- In₂ZnN (space group No. 63), +3% strain along the [100] axis, no transverse cell relaxation: PBEsol D(E) averaged from about 0.2 eV below to about 0.2 eV above EF 0.227 states/eV per atom, strain energy per atom 6.430 meV/atom, uniaxial stress (tension positive) 4.191 GPa
- platinum diselenide (0001) [P-3m1] on a bismuth telluride (0001) [R-3m] substrate: r2SCAN+rVV10 minimum interfacial distance 3.47 Å
- Ti(HPO3)2 (space group P-3): HSE06 calculated electronic band gap 4.79 eV
- GaAs, Kᵢ: DD-RSH-CAM donor ionization energy (+/0) 0.00 eV
- Nb₁₃In₂ (space group No. 2): r2SCAN average Bader volume of Nb 18.0 Å3, average Bader volume of In 21.2 Å3
- BaSrZnMoO₆ (space group No. 216): LDA modulus of rigidity (Hill average) 77.81 GPa, modulus of elasticity (Hill average) 201.1 GPa, C11 249.7 GPa, C12 116.7 GPa, C44 86.44 GPa
- RaSr₃Ti₄O₁₂ (space group No. 123): r2SCANh calculated electronic band gap 3.06 eV
- Tl(0001) on TaSi2(0001) (C40 structure): r2SCAN+rVV10 reversible work per unit area to separate the interface into two free surfaces 1.33 J/m2, work of adhesion (lesser of the work of separation and twice the metal surface energy) 0.94 J/m2, wetting angle 0 degrees, interlayer distance at the interface 2.52 Å
- TaRhCoZn (space group No. 216): WC (remark: doubtful: the smearing may have much effect on the result) spin polarization near EF 12.55 %, maximum local spin moment 0.259 Bohr magnetons
- SrRh₆Sn₃Si (space group No. 187): r2SCAN ε″ (interband, 0.5 eV) 56, ε″ (interband, 0.75 eV) 45, ε″ (interband, 1 eV) 35, ε″ (interband, 1.25 eV) 27, ε″ (interband, 1.5 eV) 25, ε″ (interband, 2 eV) 20
- Ca₄OS₃ (space group No. 31), under +2.4% shear between [100] and [010]: PET-MAD-S 1.6 (machine-learned potential) lowest ω_opt(Γ) (< 0 if imaginary) 49.08 cm-1
- Cu₂MgSiSe₄ (space group No. 121), hole-type charge carriers: r2SCAN + SOC 600 K Seebeck coefficient when doped to 1e+18 carriers per cubic centimeter 688 μV K⁻¹, 600 K Seebeck coefficient when doped to 1e+19 carriers per cubic centimeter 491 μV K⁻¹, 600 K Seebeck coefficient when doped to 1e+20 carriers per cubic centimeter 301 μV K⁻¹, 600 K Seebeck coefficient when doped to 1e+21 carriers per cubic centimeter 151 μV K⁻¹
- SrZr₄Se₈ (space group No. 166): HSE06 calculated electronic band gap 0.00 eV
- GdSF (space group No. 129): r2SCAN V/N 16.8 Å^3/atom; vs lab value: volume = 16.75 Å³/atom (diffraction)
- sulvanite-type Cu₃TaTe₄, V_Te: r2SCAN+rVV10 with HSE06 band edges (+/0) donor level above the valence band 0.48 eV, donor ionization energy (+/0) 1.23 eV, acceptor ionization energy (0/-) 1.42 eV, (0/-) acceptor level below the conduction band 0.30 eV
- KYNb6F18 (space group R3): r2SCAN V/N 15.5 Å^3/atom
- KTP-type TlTiO(PO₄): r2SCAN+D3 (remark: D3 may have made this false) V/N 13.8 Å^3/atom; vs lab value: volume = 13.72 Å³/atom (293 K, diffraction)
- In₂NbBr₄Cl₂ (space group No. 12): r2SCAN+rVV10 shifted to the HSE06 gap n(0) 2.27, electronic dielectric constant 5.16, index of refraction n for 589 nm light 2.40, birefringence Δn at long wavelengths 0.053, birefringence value (Δn) at λ = 589 nm 0.114, photon energy at which the direct absorption coefficient reaches 1 μm⁻¹ 1.56 eV
- Bi₁₂ZnO₂₀ sillenite: Meep, on r2SCAN 365 nm extinction ratio as a wire-grid polarizer 5.2 dB, pass-axis transmittance of the wire grid at 365 nm 88 %
- ZnTe, Al_Zn-Cl_Te: HSE06 (remark: the host may rearrange around Al_Zn–Cl_Te(0); Al_Zn–Cl_Te(-2) can rearrange into a lower defect; the host may rearrange around Al_Zn–Cl_Te(-2); Al_Zn–Cl_Te can rearrange into a lower defect) (0/2-) transition level above the valence band 2.15 eV, (0/2-) transition level below the conduction band 0.09 eV
- zircon-type ScVO4 (space group I41/amd), at 2 GPa: HSE06 V/N 11.5 Å^3/atom; vs lab value: ScVO4 (I41/amd) at ambient pressure: volume = 11.79 Å³/atom (296 K, diffraction)
- Ge, W_Ge: r2SCAN with HSE06 band edges (remark: further charges may be stable) acceptor ionization energy (0/-) 0.64 eV, (0/-) acceptor level below the conduction band 0.13 eV
- La₅Si₂P₂ (space group No. 64): r2SCAN+rVV10 (remark: metallic, and in good metals electrons carry most of the heat) B/G 2.30, longitudinal wave velocity 4.42 km/s, shear wave velocity 2.32 km/s, average sound speed v_avg 2.59 km/s, Debye characteristic temperature 258 K, minimum lattice contribution to the thermal conductivity 0.56 W m-1 K-1
- Ta on AlGaN2(10-10): r2SCAN with HSE06 band edges (remark: this method failed its lab check) electron injection barrier 1.42 eV, hole injection barrier 2.76 eV
- Cs₂LiAlBr₆ (space group No. 225): r2SCAN+rVV10 shifted to the HSE06 gap photon energy at which the direct absorption coefficient reaches 10 μm⁻¹ 5.03 eV, linear absorption coefficient (direct transitions, 589 nm) 0.00 per μm, ideal solar cell efficiency for a 0.5 μm thick absorber with direct absorption only 0.0 %
- Nb₂Ni₂In (space group No. 127): r2SCAN ΔEf -0.18 eV/atom
- Ni₃Zn (space group No. 12): r2SCAN zz component of the Zn electric-field-gradient tensor in its principal axis system 2.50 ×10²¹ V/m², zinc electric field gradient (EFG) asymmetry parameter 0.27, abs(CQ) for Zn 7.37 MHz, highest NQR transition frequency for Zn 2.18 MHz
- Na₃Mn₂BiO₆ (space group No. 12), external pressure of 10 GPa: r2SCAN+rVV10 maximum local spin moment 3.610 Bohr magnetons
- C₁₈H₂₀CoN₄O₆ (space group No. 2): r2SCAN+rVV10 splitting between the top valence band and the next same-spin band 0.10 eV, separation of the valence-band edges of the two spin channels 0.32 eV
- Zn₄In₂O₇ (space group No. 194), hole-type charge carriers: r2SCAN + SOC (remark: The undoped crystal's own electrons and holes change the coefficient by 10 μV/K or more up to 10¹⁸ per cm³ at 900 K, and the second set's often at heavier doping and lower temperature too. Those values hang on the gap, and on giving electrons and holes the same relaxation time. r2SCAN usually makes a gap too narrow) 600 K Seebeck coefficient when doped to 1e+18 carriers per cubic centimeter 780 μV K⁻¹, 600 K Seebeck coefficient when doped to 1e+19 carriers per cubic centimeter 581 μV K⁻¹, 600 K Seebeck coefficient when doped to 1e+20 carriers per cubic centimeter 384 μV K⁻¹, 600 K Seebeck coefficient when doped to 1e+21 carriers per cubic centimeter 196 μV K⁻¹
- SrBe₃O₄ (space group No. 190), Oᵢ: r2SCAN with HSE06 band edges number of unpaired electrons (q = +1) 1, number of unpaired electrons (q = 0) 0.00, number of unpaired electrons (q = -1) 1, number of unpaired electrons (q = -2) 0.00
- P4/mmm TiAlN2(110) [rock salt (100)] on P63/mmc Hf(10-11): r2SCAN+rVV10 work per unit area to separate the interface into two free surfaces 3.46 J/m2, minimum interfacial distance 2.15 Å, Φ(TiAlN₂) − Φ(Hf) -1.39 eV